Simulation summary

| formula | symmetry | case | lab value | method | remark | magnetization M [μB/atom] |
|---|---|---|---|---|---|---|
| NaCa₅O₆ | #12 | - | - | r²SCAN | - | 0.08 |
| Mn₃BrCl₇ | #156 | - | - | r²SCAN+U+rVV10 | - | 1.18 |
| CrAm₂SbO₇ | #74 | - | - | r²SCAN+U | - | 0.82 |
| CsPu2Cl7 | Cmmm | - | - | r²SCAN+U | - | 0.00 |
| CoNi5O8 | F-43m | - | - | r²SCAN | doubtful: the cells may be in different spin or electronic states, so their differences needn't come from the stated change | 0.75 |
| VFe₂Pt₃ | #123 | - | - | r²SCAN | - | 0.00 |
| CuSeO₄·5H₂O | #2 | - | - | r²SCAN+U+rVV10 | - | 0.05 |
| Ti3NbO8 | P2/m | - | - | r²SCAN | the magnetic order is undecided | 0.04 |
| Sr₃IrO₅ | #127 | - | - | r²SCAN | the magnetic order is undecided | 0.00 |
| Pd₂Cu₃ | #123 | - | - | r²SCAN | - | 0.00 |
| CsBaUCl₆ | #163 | - | - | r²SCAN+U | - | 0.33 |
| MnTiF6 | Fm-3m | -1% uniaxial strain along [111] | - | LAK | - | 0.62 |
| famatinite Ga₀.₇₅Al₀.₂₅As | - | - | - | r²SCAN | - | 0.00 |
| Ba₃P₂ | #122 | - | - | r²SCAN+rVV10 | - | 0.00 |
| Cs₆O | #227 | - | - | r²SCAN | the magnetic order is undecided | 0.10 |
| Na₂PbMnBr₆ | #146 | - | - | r²SCAN+U+rVV10 | - | 0.00 |
| Sr₁₆CuHf₇O₃₂ | #10 | - | - | PBE0 | the magnetic order is undecided | 0.02 |
| CsLuCdTe₃ | #63 | - | - | HSE | - | 0.00 |
| MgIn₂Ga | #38 | - | - | r²SCAN | - | 0.00 |
| WFeGe | F-43m | - | - | r²SCAN | - | 0.00 |
| GaCrO₃ | #15 | - | - | r²SCAN+U | - | 0.00 |
| Hf₂Ir₂CoNiAl₂ | #115 | +2% uniaxial strain along [100] | - | r²SCAN | - | 0.15 |
| Ba₂EuNpO₆ | #14 | - | - | r²SCAN | - | 0.80 |
| CsCuCl₃ | #12 | - | - | r²SCAN+rVV10 | - | 0.20 |
| SrAg2InF8 | P-1 | - | - | r²SCAN | - | 0.08 |
| MnCo₂Ga₃ | #123 | - | - | r²SCAN | - | 0.43 |
| Cs₂InPuBr₆ | #14 | - | - | r²SCAN+U | - | 0.00 |
| Heusler Co₂NbAl | #225 | - | saturation moment per atom 0.3375 μB | r²SCAN | - | 0.50 |
| CrMnRh₄Ga₂ | #123 | - | - | r²SCAN | - | 0.00 |
| Sc4FeAl3 | P4/mmm | - | - | r²SCAN | - | 0.12 |
| L12 TiAl₃ | #221 | - | - | r²SCAN | - | 0.00 |
| CaY5 | Amm2 | - | - | r²SCAN | - | 0.00 |